First-principles data

PBE run on RhIr3B (P3m1), compare: mixture finished: DFT-PBE atomic volume = 12.90 A^3/atom, formation energy ΔE_f at the Perdew–Burke–Ernzerhof level = -0.096 eV/atom
PBE run on CdI2-type manganese dioxide, compare: structure finished: DFT-PBE atomic volume = 13.15 A^3/atom, formation energy ΔE_f at the Perdew–Burke–Ernzerhof level = -1.633 eV/atom, highest PBE-calculated magnetic moment on any atom = 2.52 μB [lab value: MnO2 (P42/mnm): volume = 9.26 Å³/atom (diffraction); MnO2 (pyrolusite, P42/mnm): formation enthalpy = -520.03 kJ/mol (298 K)]
PBE run on CsMnTe2 (I-4m2), compare: mixture finished: DFT-PBE atomic volume = 37.93 A^3/atom, formation energy ΔE_f at the Perdew–Burke–Ernzerhof level = -0.463 eV/atom, highest PBE-calculated magnetic moment on any atom = 3.84 μB
PBE run on PtZnSi (F-43m), compare: structure finished: DFT-PBE atomic volume = 16.75 A^3/atom, formation energy ΔE_f at the Perdew–Burke–Ernzerhof level = -0.419 eV/atom